Calculations on β-beryllia with GW (G0W0@HSE06) yield a calculated minimum direct band gap of 10.62 eV. Experiment gives BeO (wurtzite, P63mc) a band gap of 10.6 eV.

Calculations on Cu₃Al₃SiSe₈ (#81) with optPBE-vdW yield a calculated minimum direct band gap of 1.194 eV.

Calculations on barium aluminum titanium oxide (BaAl₂TiO₆) (#123) (on the lattice of BaAl2HfO6) with PBEsol yield a calculated minimum direct band gap of 0.901 eV.

Calculations on Hg₂SnGeP₄ (#82) with r²SCAN yield a calculated minimum direct band gap of 0.174 eV.